First-principles data

Measurements on unstrained FeGe (P6/mmm) find an ordered moment of 1.6 μB (single crystal, for Fe, 4.2 K, single-crystal neutron diffraction).
Q: What does LDA give for hexagonal iron germanide (under biaxial strain of -3% in the (10-10) plane)?
A: The DOS near E_F (about ±0.2 eV) is 0.893 states/eV per atom, the spin polarization near E_F is -46.95 % and the highest spin moment of any atom is 1.568 μ_B.

Task: estimate the OFR2 result for Ta3Ru in Immm, no. 71 (remark: doubtful: it includes the strain energy of another functional's geometry).
Answer: enthalpy of formation -0.24 eV/atom

Q: What does r2SCAN give for CrPuS3 in Pnma, no. 62?
A: The plasma frequency ω_p is 0.39 eV, the rms band velocity at the Fermi level is 1.44 ×10⁵ m/s, the ρλ is 523 ×10⁻¹⁶ Ω m², the lowest plasma frequency ω_p is 0.14 eV, the highest plasma frequency ω_p in any direction is 0.65 eV and the resistivity–mean free path product along the best axis is 203 ×10⁻¹⁶ Ω m².

Q: What does r2SCAN give for europium-151 Mössbauer spectra of LaEuCoH6 in F-43m, no. 216?
A: The Eu isomer shift relative to EuF3 is -10.4 mm/s and the signed quadrupole coupling constant (QCC) of Eu is 0.00 mm/s.

Q: What does r2SCAN+rVV10 give for C26H30N12O8 in P-1, no. 2?
A: The ΔE_hull is 191 meV per atom, the atomisation energy per atom is 4.89 eV/atom and the calculated density is 1.57 g/cm³.

Q: What does BLYP give for a C_Ge center (site 3 of 3) in SnGe5Te6 in Pm, no. 6 (substituted fraction x = 1/10) (remark: doubtful: it includes the strain energy of another functional's geometry)?
A: The substitution energy E_sub is 4.12 eV.

Task: estimate the r2SCAN result for the (010) surface of SrO2 (strontium peroxide) in Pnma, no. 62 (SrO2 termination above SrO2).
Answer: γ_surf 0.74 J/m2

Task: estimate the HSE06 result for B4N2AsP in Pm (at 1.5 GPa).
Answer: lowest Γ-point phonon frequency excluding acoustic modes (imaginary reported as negative) 171.0 1/cm